We ran r2SCAN meta-GGA on tetragonal Mg<sub>2</sub>NiAuN (P4/mmm) and found that its states at the Fermi level is 0.17 per eV per atom.
When monoclinic La<sub>3</sub>Pt<sub>3</sub>Al<sub>8</sub> (C2/m) is calculated with r2SCAN meta-GGA, the absorption of a small sphere in water (400 to 700 nm) is 15 μm²/μm³ and the absorption of a small sphere in water (700 to 1350 nm) is 4.4 μm²/μm³.
When orthorhombic CrNiP (Pnma) is calculated with r2SCAN meta-GGA, the states at the Fermi level per eV per atom of its element (Cr 3d) is 0.23, the states at the Fermi level per eV per atom of its element (Ni 3d) is 0.093 and the states at the Fermi level per eV per atom of its element (P 3p) is 0.080.
When triclinic LaMoO<sub>5</sub> (P-1) is calculated with r2SCAN meta-GGA, the free energy of adsorbed OH is 0.88 eV.
We ran GAM on hexagonal Co<sub>6</sub>ZnGaSn<sub>4</sub> (P6/mmm) and found that its net moment is 0.6 μB per atom.
We ran r2SCAN meta-GGA on orthorhombic CaMg<sub>2</sub>TcN<sub>4</sub> (Pmn2<sub>1</sub>) and found that its mean electron mass is 3.30 electron masses.
When La2YMgTe5 (Cmc21) is calculated with r²SCAN+rVV10, the states at the Fermi level per eV per atom of its element (La 5d) is 0.64, the states at the Fermi level per eV per atom of its element (La 4f) is 0.28, the states at the Fermi level per eV per atom of its element (Y 4d) is 0.59, the states at the Fermi level per eV per atom of its element (Te 5s) is 0.006 and the states at the Fermi level per eV per atom of its element (Te 5p) is 0.040.
When orthorhombic ordered Ti<sub>0.5</sub>Zr<sub>0.5</sub> (Pmma) is calculated with DFT-LDA, the density of states within about 0.2 eV of the Fermi level is 1.233 states/eV per atom.
We ran HSE06 hybrid DFT on Rb2PuSi3O9 (P63/m) and found that its calculated least direct gap is 3.52 eV.
When the (10-11) surface of Be4Si3BC3N (R3m) is calculated with r2SCAN meta-GGA (remark: may be polar), the surface energy is 2.4 J/m².
We ran Boltzmann equation in the hybrid HSE06 on Al2(CN2)3 (R-3c) and found that its share of the lattice thermal conductivity that is tunnelling between modes at 300 K by the Boltzmann equation in HSE06 is 5.11 %, its ratio of the best direction's lattice thermal conductivity to the worst's at 300 K by the Boltzmann equation in HSE06 is 1.45, its lattice thermal conductivity in its worst direction at 300 K by the Boltzmann equation in HSE06 is 11.71 W/(m K), its mean width of the phonons, as a share of their frequency, at 300 K by the Boltzmann equation in HSE06 is 1.21 % and its mean lattice thermal conductivity in HSE06 at 300 K is 13.5 W/(m K).
As measured, ZrNiSn (F-43m) has a = 6.099 Å (diffraction). When half-Heusler ZrNiSn (F-43m) is calculated with RPBE, the lattice constant a is 6.196 Å.
When monoclinic Ag<sub>3</sub>MnO<sub>4</sub> (C2/c) is calculated with r²SCAN+U, the volume is 14 Å³ per atom.
We ran r²SCAN+rVV10 on ZrTe(10-11)/Ba<sub>3</sub>SiO<sub>5</sub>(112) (remark: this method failed a lab check: work of separation) and found that its work of separation is 0.68 J/m².
We ran DFT (PBEsol) on K2GeCl6 (I4/m) and found that its volume is 26 Å³ per atom.
When LaTlSeTe (R3m) is calculated with PET-OMat-S (machine-learned potential) (remark: without LO-TO splitting), the top optical phonon is 137 cm⁻¹.
We ran HSE06 hybrid DFT on RbIrIO6 (P312) and found that its calculated least direct gap is 1.66 eV.
When tetragonal Mg<sub>30</sub>ZnNiO<sub>32</sub> (P4/mmm) is calculated with r²SCAN+U, the bulk modulus is 169 GPa.
When chalcopyrite ZnSnN<sub>2</sub> (I-42d) is calculated with r2SCAN meta-GGA, the bulk over shear modulus is 2.21, the longitudinal sound speed is 6.10 km/s, the transverse sound speed is 3.24 km/s, the mean sound speed is 3.62 km/s, the Debye temperature is 453 K and the minimum lattice thermal conductivity is 1.2 W/(m K).
When Pt4CuZnAl2 (R-3m) is calculated with r2SCAN meta-GGA, the states at Fermi level with spin-orbit coupling is 0.43 per eV per atom and the cohesive energy with spin-orbit coupling is 4.86 eV/atom.
We ran r2SCAN meta-GGA on tetragonal ZnY<sub>2</sub>GeN<sub>4</sub> (I-42m) and found that its hole mass (harmonic mean over directions) is 1.609 m_e.
We ran r2SCAN meta-GGA on orthorhombic ZnGeO<sub>2</sub> (Pna2<sub>1</sub>) and found that its net moment is 0.0 μB per atom.
When Fe2P-type Ni<sub>2</sub>P is calculated with PBE+U, the net moment is 0.1 μB per atom.
When hexagonal Mg<sub>2</sub>In (P-62m) is calculated with r2SCAN meta-GGA, the rms displacement along one axis at 298 K (Mg) is 0.126 Å and the rms displacement along one axis at 298 K (In) is 0.121 Å.
When the V<sub>Ag</sub> defect in monoclinic AgMg<sub>2</sub>InSe<sub>4</sub> (Cm) is calculated with r²SCAN+rVV10 with HSE06 band edges, the transition level above valence band (0/-1) is 0.12 eV and the transition level below conduction band (0/-1) is 1.04 eV.
We ran r2SCAN meta-GGA on trigonal Ca<sub>2</sub>MgS<sub>3</sub> (P-3m1) (absolute temperature 600 K) and found that its cubic forces at classical thermal displacements percent of harmonic is 25, its four phonon percent of heat carrying phonons scattering is 27 and its tunnelling percent of conductivity is 11.
We ran HSE06 hybrid DFT on monoclinic C<sub>19</sub>H<sub>16</sub>N<sub>4</sub>O (Cc) and found that its calculated band gap is 3.7 eV.
When p-type transport in tetragonal Sr<sub>2</sub>Sc<sub>2</sub>O<sub>5</sub> (P4/mmm) is calculated with r²SCAN with spin–orbit coupling, the Seebeck coefficient at 900 K (doping 1e+18 per cm³) is 715 μV/K, the Seebeck coefficient at 900 K (doping 1e+19 per cm³) is 517 μV/K, the Seebeck coefficient at 900 K (doping 1e+20 per cm³) is 321 μV/K and the Seebeck coefficient at 900 K (doping 1e+21 per cm³) is 150 μV/K.
We ran HSEsol on hexagonal TaAs (P-62m) and found that its volume is 19 Å³ per atom.
We ran r²SCAN+rVV10 with HSE06 band edges on Al vacancy in Al2BiSb (I-42d) (remark: further charges may be stable) and found that its unpaired electrons (charge +1) is 0.00, its unpaired electrons (charge -1) is 0.00, its unpaired electrons (charge -2) is 1 and its unpaired electrons (charge -3) is 0.00.
Measurements on BaS (Fm-3m) find a bulk modulus of 55.1 GPa (high-pressure X-ray diffraction). We ran r2SCAN meta-GGA on rock-salt BaS (Fm-3m) and found that its bulk modulus is 45 GPa.
We ran r²SCAN+rVV10 with HSE06 band edges on the Fe<sub>Ge</sub> defect in monoclinic SnGeS<sub>3</sub> (P2<sub>1</sub>/c) (remark: further charges may be stable) and found that its transition level above valence band (-1/-2) is 1.13 eV and its transition level below conduction band (-1/-2) is 1.03 eV.